| compound | symmetry | method | result | measured |
|---|---|---|---|---|
| orthorhombic Sc2Pd3 | Cmcm | DFT-r2SCAN | V_zz at the Sc nucleus 0.91 ×10²¹ V/m²; η_Q(Sc) 0.01; abs(C_Q) for Sc 4.84 MHz; position of the highest-frequency peak in the scandium NQR spectrum 1.04 MHz | - |
| AgAlSe2 | P42/m | r²SCAN0 | calculated band gap E_g 4.41 eV | AgAlSe2 (I-42d): band gap = 2.55 eV |